## FeLi2F6 (P4_2/mnm, No. 136)
HSE06 results
calculated band gap E_g: 2.42 eV

## PtTe (R-3m), -1.6% biaxial strain in the (0001) plane
HISS results
calculated band gap E_g: 0.00 eV
observed: unstrained PtTe (R-3m): band gap = 0 eV (a metal, no gap)

## C6H18Cl4P2Si (P2_1/c, No. 14), at a pressure of 0.5 GPa
rVV10 results
calculated band gap E_g: 3.91 eV

## CaKBr3 (Cmcm, No. 63), -0.75% (001) biaxial strain
DD-r²SCANH results
calculated band gap E_g: 7.41 eV

## Li2CsAs (Pmmn, No. 59)
HSE06 results
calculated band gap E_g: 1.51 eV

## Ni4Pd4Si3Ge (I4mm, No. 107)
optB88-vdW results
calculated band gap E_g: 0.00 eV

## Ni2ZrHfSi2Ge2 (Pm, No. 6), 2/2 superlattice
HSE06 results
calculated band gap E_g: 0.00 eV

## Zn3Be2S4Se (I-4m2, No. 119), [100]–[001] shear strain: +2.4%
HSE06 results
calculated band gap E_g: 3.85 eV

## LiAlVF6 (P-31c)
HSE06 results
calculated band gap E_g: 4.74 eV

## Zr5CSb3 (P6_3/mcm, No. 193)
GGA-PBEsol results
calculated band gap E_g: 0.00 eV

## Ag4AuSnSb2 (P-4m2)
HSE06 results
calculated band gap E_g: 0.00 eV

## GaFeAg2Te4 (P-4m2, No. 115)
HSE06 results
calculated band gap E_g: 0.79 eV

## Mn2SiO4 (I-42d, No. 122)
HSE06 results
calculated band gap E_g: 3.92 eV

## Hg2CaBr6 (C2/c, No. 15)
r²SCAN+rVV10 results
calculated band gap E_g: 2.21 eV

## RaSrBiI (R3m)
HSE06 results
calculated band gap E_g: 1.50 eV

## WN2 (P-6m2, No. 187), -1.2% (10-10) biaxial strain
N12-SX results
calculated band gap E_g: 1.71 eV

## LaNiCuSi (P-6m2), on the lattice of SrNiCuSi
rev-vdW-DF2 results
calculated band gap E_g: 0.00 eV

## CuCNS (P6_3mc, No. 186), -3% strain applied along the [11-20] axis
r²SCAN results
calculated band gap E_g: 2.09 eV
observed: unstrained CuCNS (P63mc): band gap = 3.6 eV

## Ga8Cu2Ni3 (Cmmm, No. 65)
r²SCAN results
calculated band gap E_g: 0.00 eV

## NbCr7 (C2/m)
HSE06 results
calculated band gap E_g: 0.00 eV

## CdGeP2 (P-4m2, No. 115), same cell size and shape as ZnGeP2
GGA-PBEsol results
calculated band gap E_g: 0.00 eV
observed: unstrained CdGeP2 (chalcopyrite, I-42d): band gap = 1.72 eV

## InCsS2 (R-3m, No. 166)
r²SCAN results
calculated band gap E_g: 2.43 eV

## PtIr3La6 (P2_1/m, No. 11)
r²SCAN results
calculated band gap E_g: 0.00 eV

## Rb2Mn2USe6 (C2/m)
HSE06 results
calculated band gap E_g: 0.00 eV

## ScSbO3 (R3m)
HSE06 results
calculated band gap E_g: 4.64 eV

## CaB6 (Pm-3m, No. 221)
HSE06 results
calculated band gap E_g: 0.33 eV
observed: band gap = 1.0 eV (at X point, approximate, ARPES)

## Ga2Ca2O5 (Ima2, No. 46), -1% (001) biaxial strain
GW (G0W0 from HSE06) results
calculated band gap E_g: 5.02 eV

## Cu9PtPd2 (P4/mmm, No. 123)
r²SCAN results
calculated band gap E_g: 0.00 eV

## Ru4Sr5O15 (P-3c1, No. 165)
HSE06 results
calculated band gap E_g: 1.81 eV

## Au4Cs6BrCl (I4/mmm, No. 139)
GGA-PBEsol results
calculated band gap E_g: 1.61 eV

## K6Br5F (C2/m)
HSE06 results
calculated band gap E_g: 5.59 eV

## AlNaK2As2 (Ibam, No. 72)
an optimally tuned hybrid with spin-orbit coupling results
calculated band gap E_g: 2.44 eV